BaCuSeF [#129]
functional: PBEsol
calculated band gap: 1.31 eV
experimental value: band gap = 3.0 eV (optical measurement)

double perovskite Sr2LuIrO6
functional: r²SCAN
mean vibrational frequency: 293 cm⁻¹
first-moment Debye temperature: 562 K
widest gap in the phonon density of states: 101 cm⁻¹
zero-point energy: 54.5 meV per atom
mass-specific isochoric heat capacity at 298 K: 0.322 J/g·K

Ag2Cr3NbS8 [#5]
functional: r2SCAN shifted to the HSE06 gap
calculated onset–gap separation (E_onset − E_gap): 0.17 eV
lowest photon energy with direct absorption coefficient α_dir ≥ 10 μm⁻¹: 1.16 eV
optical absorption coefficient for vertical transitions at a wavelength of 589 nm: 17 per μm
theoretical maximum power conversion efficiency of a 0.5 μm thick solar cell from direct absorption: 13.9 %

Sc3SiTe2 [C2/m]
functional: r²SCAN
net spin moment: 0.00 μ_B/atom

Sr2Pt7AlAs3 [#119]
functional: r²SCAN
volume-normalized absorption cross section of a small nanosphere in water (400–700 nm): 19 μm²/μm³
volume-normalized absorption cross section of a small nanosphere in water (700–1350 nm): 5.1 μm²/μm³

P63/mmc WS2(0001) on R-3c LaAlO3(0001)
functional: r2SCAN+rVV10
work of separation: 0.377 J/m^2
shortest interatomic distance across the interface: 2.99 Å
potential step due to the interface dipole: 0.0307 eV

ZnGaF6 [#148]
functional: r2SCAN shifted to the HSE06 gap
calculated onset–gap separation (E_onset − E_gap): 0.18 eV
lowest photon energy with direct absorption coefficient α_dir ≥ 10 μm⁻¹: 1.37 eV
theoretical maximum power conversion efficiency of a 0.5 μm thick solar cell from direct absorption: 26.7 %

Pm-3m Ca3SnO(110) on Pm-3m SrTiO3(110)
functional: r2SCAN+rVV10
work of separation: 1.09 J/m^2
shortest interatomic distance across the interface: 2.27 Å

LaAg2Zn3 [#191]
functional: r²SCAN
Zn 3d orbital occupancy per atom: 10
DOS-weighted average of E − E_F over occupied Zn 3d states: -7.40 eV

Y3Sc3RhPbSi [#174], (0001)-plane biaxial strain: -3.6%
functional: LDA
remark: doubtful: the average over energy may be far from the value at the Fermi level itself, and can even change the other way
density of states within about 0.2 eV of the Fermi energy: 1.042 states/eV per atom

CuTa2Se6 [C2/m]
functional: r2SCAN+rVV10
density of states at the Fermi level with spin-orbit coupling: 0.46 per eV per atom

cobalt-hafnium-boron metallic glass (70 at.% Co, 16 at.% Hf and 14 at.% B)
functional: r²SCAN
remark: a learned potential made the glass
harmonic specific heat at 100 K: 0.183 J/g·K
harmonic specific heat at 150 K: 0.243 J/g·K
harmonic specific heat at 200 K: 0.277 J/g·K
harmonic specific heat at 250 K: 0.297 J/g·K
harmonic specific heat at room temperature: 0.310 J/g·K
harmonic specific heat at 400 K: 0.326 J/g·K